[r2SCAN] PtScTaO6 (P42nm): ⟨q_Bader⟩(Pt) = 1.72 e, ⟨q_Bader⟩(Sc) = 2.14 e, ⟨q_Bader⟩(Ta) = 3.03 e, ⟨q_Bader⟩(O) = -1.15 e
[r2SCAN] tetragonal Co5Al2SiB2 (P4/mbm, #127): occupation n_3d per Co atom = 8.0, occupied Co 3d band center relative to the Fermi level = -2.44 eV, occupation n_3p per Al atom = 2.2, occupied Al 3p band center relative to the Fermi level = -5.26 eV, occupation n_3p per Si atom = 2.9, occupied Si 3p band center relative to the Fermi level = -5.11 eV
[r²SCAN+rVV10] monoclinic Ba2P2S6 (P21/c, #14): electron effective mass m* = 1.40 m_e
[r2SCAN] AlPO4 (P21): calculated minimum direct band gap = 6.294 eV
[r2SCAN] tetragonal Zr2MnIn (P4/mmm, #123): compression modulus = 125 GPa
[r2SCAN] ScHfZn6 (Amm2): abs. cross section per particle volume (small sphere in water, 400–700 nm) = 17 μm²/μm³, abs. cross section per particle volume (small sphere in water, 700–1350 nm) = 5.5 μm²/μm³
[r2SCAN] orthorhombic Ti3Se (Cmcm, #63): formation energy = -0.71 eV/atom
[r2SCAN] HfRhBi (F-43m), on the lattice of HfRhSb: ⟨d_NN⟩ = 2.713 Å, average nearest-neighbor distance at the 4-coordinate Bi site = 2.713 Å
[r²SCAN+rVV10] triclinic C18H36I20N4 (P-1, #2): conduction-band effective mass along a = 0.15 m_e
[r2SCAN] rhombohedral NaSn4As3 (R-3m, #166): current spin polarisation (positive for majority spin) = 0.00 %, minimum plasma frequency over all directions = 2.16 eV, highest Drude plasma frequency along any direction = 2.84 eV, ρλ figure of merit = 39.8 10⁻¹⁶ Ω m², resistivity–mean free path product along the most favorable axis = 37.6 10⁻¹⁶ Ω m², resistivity × electron MFP, worst axis = 44.9 10⁻¹⁶ Ω m²
[r2SCAN] tetragonal MgCdGe2P4 (I-4, #82) (remark: signs depend on the cell's orientation): electronic EO coefficient r63^el = -3.87 pm/V, electronic EO coefficient r41^el = -3.76 pm/V, electronic EO coefficient r13^el = -0.17 pm/V, electronic EO coefficient r51^el = -0.17 pm/V
[r2SCAN] rhombohedral TlAg(BF4)2 (R-3, #148): electron DOS mass m_de = 0.77 m_e, electron effective density of states (Nc) at 300 K = 1.7e+19 per cm³, splitting between the lowest and second-lowest conduction bands = 2.34 eV, m_dh* = 44 m_e, N_V (300 K) = 7.4e+21 per cm³, energy separation between the two highest valence bands = 0.00 eV
[r²SCAN+rVV10] monoclinic Ga2AlAsTe3(010) surface (Cm, #8), terminated by Ga2AlAsTe3 over Ga2AlAsTe3: outward relaxation of surface As atoms relative to the slab center = 0.10 Å, outward relaxation of surface Ga atoms relative to the slab center = -0.46 Å, outward relaxation of surface Al atoms relative to the slab center = -0.54 Å
[r²SCAN + spin-orbit coupling] monoclinic Cs2TlInI4 (P2/m, #10): electronic band gap at the r2SCAN+SOC level = 2.61 eV
[r2SCAN] tetragonal Ca2PtCuN (P4/mmm, #123): Im ε_inter at ħω = 3 eV = 11, Im ε_inter at ħω = 5 eV = 3.1
[HSE06] monoclinic K2NiRh2O6 (C2/m, #12): calculated band-gap energy = 1.23 eV
[MACE-MPA-0 (machine-learned potential)] Ti4Nb4W4CoCu3 (P-43m): compression modulus = 183 GPa
[r2SCAN] monoclinic Cr3Se3S (Cm, #8): EFG V_zz (S) = 2.32 ×10²¹ V/m², S-site field-gradient asymmetry parameter = 0.26, magnitude of the S quadrupole coupling constant = 3.89 MHz, highest nuclear quadrupole resonance frequency of sulfur = 1.96 MHz
[r2SCAN] cubic VNi2Ga (Fm-3m, #225), Mo incorporated on the vanadium sublattice, 1/8 substitution: substitutional energy = 0.92 eV
[r2SCAN] tetragonal AgBiW2O8 (I-4, #82), absolute temperature 300 K: lattice thermal conductivity κ_L of an individual 100 nm crystallite along the a axis = 1.1 W m⁻¹ K⁻¹, lattice thermal conductivity along the b axis within a single 100 nm grain = 1.1 W m⁻¹ K⁻¹, intragranular κ_lat along the c axis (grain size 100 nm) = 0.98 W m⁻¹ K⁻¹
[r²SCAN+rVV10] tetragonal MgGeSb2 (I-42d, #122), absolute temperature 600 K: wavenumber below which modes carry 50% of the heat in a polycrystal with 100 nm grains = 42 cm-1, wavenumber below which modes carry 90% of the heat in a polycrystal with 100 nm grains = 86 cm-1
[r2SCAN] Sr5Mg4Al (P4/mmm): reflectivity (450 nm) = 58 %, reflectivity (550 nm) = 63 %, reflectivity (633 nm) = 54 %, reflectivity (650 nm) = 53 %
[r2SCAN] tetragonal Y2TiFeSi2 (P-4m2, #115): single-crystal elastic constant C11 = 141 GPa, single-crystal elastic constant C12 = 77.7 GPa, single-crystal elastic constant C13 = 60.1 GPa, single-crystal elastic constant C33 = 150 GPa, single-crystal elastic constant C44 = 60.8 GPa, single-crystal elastic constant C66 = 91.8 GPa
[r²SCAN+rVV10] monoclinic C10H10N8O6S (C2/c, #15): energy separation between the two highest valence bands = 0.00 eV
[r²SCAN+U] Ba2Cu2AmNbO8 (P4/mmm): formation energy relative to the convex hull = 23 meV atom⁻¹, theoretical density = 7.68 g/cm³, heat of formation with spin-orbit effects included = -2.608 eV/atom
[r2SCAN] tetragonal Cu2HgMnS4 (I-42m, #121): ρ × λ (worst axis) = 38.4 ×10⁻¹⁶ Ω m², spin polarization P of the electric current = 100 %
[r²SCAN+rVV10 on a learned potential's paths] tetragonal K2PtCl4 (P4/mmm, #123), K_{i} migration, ion charge: 1, path: the easiest: migration barrier = 0.51 eV
[r2SCAN] orthorhombic Y4PdSn3 (Pmm2, #25): plasma energy ħω_p = 2.67 eV, root-mean-square Fermi velocity = 3.46 ×10⁵ m/s, product of resistivity and mean free path = 26.1 ×10⁻¹⁶ Ω m², minimum plasma energy ħω_p = 1.72 eV, highest plasma frequency ω_p in any direction = 3.31 eV, resistivity × MFP along the best axis = 20.0 ×10⁻¹⁶ Ω m²
[HSE06] rhombohedral NaLuS2 (R-3m, #166), native Na interstitial: charge-state transition level (0/+) referenced to the VBM = 3.23 eV, charge-state transition level (0/+) under the CBM = 0.05 eV
[r²SCAN+rVV10] monoclinic Na2MnPa2Se6 (C2/m, #12): electron effective mass at 2° from the a axis = 3.1 m_e, effective mass of electrons along the crystallographic b axis = 4.2 m_e, electron effective mass in a direction tilted 2 degrees from the perpendicular to the ab plane = 11 m_e
[r2SCAN] 2H-ZnS, biaxial ε_∥ = +2%, (10-10) plane: lattice thermal conductivity at 300 K, averaged over x, y and z = 29.21 W m⁻¹ K⁻¹, lattice thermal conductivity perpendicular to the c axis at 300 K = 28.51 W m⁻¹ K⁻¹, lattice thermal conductivity κ_L along c at 300 K = 30.62 W m⁻¹ K⁻¹, isotropic average of the lattice thermal conductivity tensor at 300 K in the absence of isotopic disorder = 31.24 W m⁻¹ K⁻¹ [experimental value: unstrained ZnS (F-43m): thermal conductivity 27 W/(m K) (300 K); unstrained ZnS (wurtzite, P63mc): thermal conductivity 27 W/(m K) (in the basal plane)]
[HSE06] monoclinic KLiScCl5 (C2/c, #15): calculated band-gap energy = 5.23 eV